Calculated properties

hexagonal TiSe(10-10) grown on hexagonal AlTi₄N₃(0001)
functional: r²SCAN+rVV10
work of separation: 2.90 J m⁻²
smallest cross-interface atomic separation: 2.43 Å
Φ(TiSe) − Φ(AlTi₄N₃): -0.893 eV

VLuO₃ perovskite
functional: r²SCAN+U
conduction-band effective mass: 4.20 m_0

IrSbS [Pbca], N_S center
functional: r²SCAN with HSE06 band edges
ε(+/0) − E_v: 0.56 eV
E_c − ε(+/0): 1.53 eV
ε(0/-) − E_v: 0.66 eV
E_c − ε(0/-): 1.43 eV

Zn3Al2Te6 [R3]
functional: r²SCAN+rVV10 and r²SCAN
elastic constant C15: -0.3 GPa

ilmenite MnCoO₃, at a temperature of 600 K
functional: r²SCAN+U
cutoff frequency for 50% of the phonon heat transport in 100 nm grains: 112 cm^-1
cutoff frequency for 90% of the phonon heat transport in 100 nm grains: 265 cm^-1

La₄GeBi₂ [I-42d]
functional: r²SCAN+rVV10
La–Ge nearest-neighbor distance: 3.05 Å
La–Bi nearest-neighbor distance: 3.26 Å

HgCd3S2Se2 [R3m]
functional: DSH
theoretical band gap: 1.40 eV

NiSrC₂ [Amm2]
functional: DFT-r2SCAN
EFG tensor eigenvalue V_zz for Sr: -7.02 ×10²¹ V/m²
asymmetry parameter η of the Sr EFG tensor: 0.17
magnitude of C_Q(Sr): 51.7 MHz
highest NQR transition frequency for Sr: 8.60 MHz
EFG tensor eigenvalue V_zz for Ni: 12.0 ×10²¹ V/m²
asymmetry parameter η of the Ni EFG tensor: 0.10

VTi₅C₃ [C2/m]
functional: DFT-r2SCAN
imaginary part of the interband dielectric function at 0.5 eV: 27
imaginary part of the interband dielectric function at 0.75 eV: 23
imaginary part of the interband dielectric function at 1 eV: 24
imaginary part of the interband dielectric function at 1.25 eV: 23
imaginary part of the interband dielectric function at 1.5 eV: 19
imaginary part of the interband dielectric function at 2 eV: 17

Au2SnF8 [P-1]
functional: r²SCAN+rVV10
conduction-band effective mass: 4.70 m_0

amorphous Al39Hf37Nb24 oxide
functional: r²SCAN+rVV10
remark: a learned potential made the glass; this method failed its lab check; its conductivities tend to be low
harmonic (Allen-Feldman) thermal conductivity at 600 K: 1.09 W/m-K

amorphous tin-germanium-arsenic-tellurium (8 at.% Sn, 41 at.% Ge, 20 at.% As and 31 at.% Te)
functional: r²SCAN+rVV10
remark: a learned potential made the glass; this method failed its lab check; its conductivities tend to be low
harmonic (Allen-Feldman) thermal conductivity at 100 K: 0.166 W/m-K
harmonic (Allen-Feldman) thermal conductivity at 150 K: 0.175 W/m-K
harmonic (Allen-Feldman) thermal conductivity at 200 K: 0.179 W/m-K
harmonic (Allen-Feldman) thermal conductivity at 250 K: 0.181 W/m-K
harmonic (Allen-Feldman) thermal conductivity at 400 K: 0.183 W/m-K
harmonic (Allen-Feldman) thermal conductivity at 500 K: 0.184 W/m-K

HfSc₂PbO₆ [R3]
functional: DFT-PBEsol
frequency of the lowest Γ-point optical mode (negative values denote imaginary frequencies): 80.31 cm^-1

MgInSiN3 [C2221]
functional: DFT-r2SCAN
theoretical direct band gap: 2.57 eV

(CH₆N₃)(N₃O₄) [P-1]
functional: diffusion Monte Carlo on cohesion (with LDA's fixed nodes)
cohesive energy E_coh from diffusion quantum Monte Carlo: 3.80 eV atom⁻¹

TiNaSe₄ [P2₁/c]
functional: DFT-r2SCAN
atomic volume: 24.9 Å³ per atom
experiment: volume = 23.86 Å³/atom (diffraction)